Simulation summary

VMo2C2 in No. 166 / DFT (r2SCAN) / energy above hull: 78 meV/atom / cohesive energy: 6.48 eV/atom / states at Fermi level: 0.51 per eV per atom / unenhanced Sommerfeld coefficient: 6.00 mJ/(mol K²) / density: 8.04 g/cm³
NiTe2 in Pa-3 / DFT (PBEsol) / lowest optical phonon at the zone centre (negative if imaginary): 74.22 cm⁻¹ / heat capacity at constant pressure at 300 K: 73.95 J/(mol K) / entropy at 298.15 K: 116.16 J/(mol K); vs measured: NiTe2 (CdI2 type, P-3m1): heat capacity 75.93 J/(mol K) (298.15 K, calorimetry); NiTe2 (P-3m1): standard entropy 28.76 cal/(mol K) (298 K)
MgCdO2 in No. 166 / DFT (PBEsol) / entropy at 298.15 K: 86.32 J/(mol K)
AlSnS2 in No. 140 / DFT (r2SCAN) / energy above hull: 122 meV/atom / cohesive energy: 3.98 eV/atom / states at Fermi level: 0.28 per eV per atom / unenhanced Sommerfeld coefficient: 2.64 mJ/(mol K²) / density: 3.65 g/cm³ / formation energy with spin-orbit coupling: -0.792 eV/atom
Y2VO5 in No. 15 / r2SCAN+U / vibrational entropy (50 K): 10.4 J/(mol K) / vibrational entropy (100 K): 40.8 J/(mol K) / vibrational entropy (200 K): 108.0 J/(mol K) / vibrational entropy (298 K): 164.8 J/(mol K) / vibrational entropy (600 K): 285.6 J/(mol K) / vibrational entropy (1000 K): 383.2 J/(mol K)
Ca4Te3S in No. 123, element: S / r2SCAN+rVV10, harmonic, at constant volume / harmonic heat capacity at 298 K by r2SCAN: 191.2 J/(mol K)
CdSnBi2 in No. 225 / r2SCAN+rVV10 / energy above hull: 169 meV/atom / cohesive energy: 2.30 eV/atom / states at Fermi level: 0.47 per eV per atom / unenhanced Sommerfeld coefficient: 4.48 mJ/(mol K²) / density: 9.64 g/cm³ / formation energy with spin-orbit coupling: 0.178 eV/atom
Sc3Co4As4 in No. 71 / DFT (r2SCAN) / energy above hull: 103 meV/atom / cohesive energy: 4.66 eV/atom / states at Fermi level: 0.29 per eV per atom / unenhanced Sommerfeld coefficient: 7.5 mJ/(mol K²) / density: 6.92 g/cm³
Ti2Mn2Fe2GaAl in No. 115 / DFT (r2SCAN) / energy above hull: 27 meV/atom / cohesive energy: 4.24 eV/atom / states at Fermi level: 0.48 per eV per atom / unenhanced Sommerfeld coefficient: 9.12 mJ/(mol K²) / density: 6.27 g/cm³
Zr2Rh6B in No. 225 / r2SCAN, quasi-harmonic to first order, at constant pressure, with the electrons' part, if any / heat capacity at constant pressure at 300 K by r2SCAN: 208.8 J/(mol K)
RhPdAs in No. 216 / DFT (r2SCAN) / energy above hull: 85 meV/atom / cohesive energy: 4.55 eV/atom / states at Fermi level: 0.60 per eV per atom / unenhanced Sommerfeld coefficient: 4.26 mJ/(mol K²) / density: 9.82 g/cm³
a-Si0.57Ba0.25Al0.12B0.06O0.56N0.74 / r2SCAN+rVV10 (remark: a learned potential made the glass) / vibrational entropy at 300 K: 1.95 k_B per atom / zero-point energy: 94.2 meV/atom
delafossite PdCoO2, +1.5% [1-100] uniaxial strain / PBEsol+DMFT / electronic heat capacity coefficient γ: 1.408 mJ/(mol K²); vs measured: unstrained PdCoO2 (R-3m): Sommerfeld coefficient 1.28 mJ/(mol K²)
Ra4PBr4 in No. 12 / r2SCAN+rVV10 / energy above hull: 91 meV/atom / cohesive energy: 3.72 eV/atom / states at Fermi level: 0.38 per eV per atom / unenhanced Sommerfeld coefficient: 8.10 mJ/(mol K²) / density: 5.35 g/cm³ / formation energy with spin-orbit coupling: -1.919 eV/atom
NiRuAs6 in No. 12 / DFT (r2SCAN) / energy above hull: 0.0 meV/atom / cohesive energy: 3.81 eV/atom / states at Fermi level: 0.03 per eV per atom / unenhanced Sommerfeld coefficient: 0.56 mJ/(mol K²) / density: 6.82 g/cm³
Y3SbO7 in P-1 / DFT (r2SCAN) / vibrational entropy (50 K): 11 J/(mol K) / vibrational entropy (100 K): 47 J/(mol K) / vibrational entropy (200 K): 135 J/(mol K) / vibrational entropy (298 K): 212 J/(mol K) / vibrational entropy (600 K): 378 J/(mol K) / vibrational entropy (1000 K): 513 J/(mol K)